composition, source, conventional cell volume [Å³]
"NiSi2 (fluorite, Fm-3m, Z = 4)", measured, 157
"Ni(SbO3)2 (P42/mnm, Z = 2, 50 K, neutron powder diffraction)", measured, 197
"Cs3Y2Br9 (R-3c, hexagonal axes, 84 atoms per cell, diffraction)", measured, 3120
"Rb4Mo21Se24 (R-3, hexagonal axes, 294 atoms per cell, 293 K, diffraction)", measured, 6870
"CsHS (I4/m, 24 atoms per cell, powder diffraction)", measured, 607
"Na3Cd2IrO6 (C2/m, 24 atoms per cell, diffraction)", measured, 296
"Y3Al5O12 (cubic, Ia-3d, 160 atoms per cell)", measured, 1730
"KNbO3 (perovskite, Pm-3m, 5 atoms per cell, 298 K, indexed as cubic)", measured, 65
"InCuS2 (I-42d, 16 atoms per cell, diffraction)", measured, 337
"YCo3 (R-3m, hexagonal axes, 36 atoms per cell, diffraction)", measured, 532
"CuRh2S4 (spinel, Fd-3m, Z = 8)", measured, 938
"Ag3SI (Pm-3m, Z = 1, diffraction)", measured, 117
"BaNaZrF7 (Pnma, Z = 4, 293 K, diffraction)", measured, 569
"Hg3Te2Cl2 (I213, 28 atoms per cell, diffraction)", measured, 812
"H4C3N (Pna21, 64 atoms per cell, 100 K, diffraction)", measured, 584
"LiFeAs (tetragonal, P4/nmm, Z = 2, powder X-ray diffraction)", measured, 90